Computed values

We ran r²SCAN on Sc3PdCu2Al3 (space group P-62m) and found that its reflectance (450 nm) is 54 %, its reflectance (550 nm) is 55 %, its reflectance (633 nm) is 56 % and its reflectance (650 nm) is 56 %.
We ran r²SCAN on CdLi₂SiS₄ (space group C2) and found that its formation energy is -1.10 eV/atom.
We ran GGA-PBEsol on Ga₂CaO₄ (space group P2₁2₁2₁) and found that its magnetic moment is 0.00 μB/atom.
When Ac₄GeTe₃ (space group Cmmm) is calculated with r2SCAN+rVV10, the volume is 36.8 Å³/atom.
In the lab, unstrained Ag3PS4 (Pmn21) shows a band gap of 2.43 eV (powder, diffuse reflectance). We ran GLLB-SC on Ag₃PS₄ (space group Pmn2₁) (-2.4% uniaxial strain parallel to [010]) and found that its calculated smallest direct gap is 2.298 eV.
When NbMoGaC (space group P-3m1) is calculated with r²SCAN, the shear modulus is 105 GPa, the Young's modulus is 267 GPa, the Poisson ratio is 0.27, the density is 8.12 g/cm³, the hydrostatic bulk modulus is 195 GPa and the universal anisotropy index is 0.61.
We ran r²SCAN on BiRb₃Sb₂O₆ (space group P-3m1) and found that its volume is 20.9 Å³/atom.
When Mo₅SiB₂ (space group I4/mcm) is calculated with r²SCAN, the absorption of a small sphere in water (400 to 700 nm) is 16 μm²/μm³ and the absorption of a small sphere in water (700 to 1350 nm) is 3.3 μm²/μm³.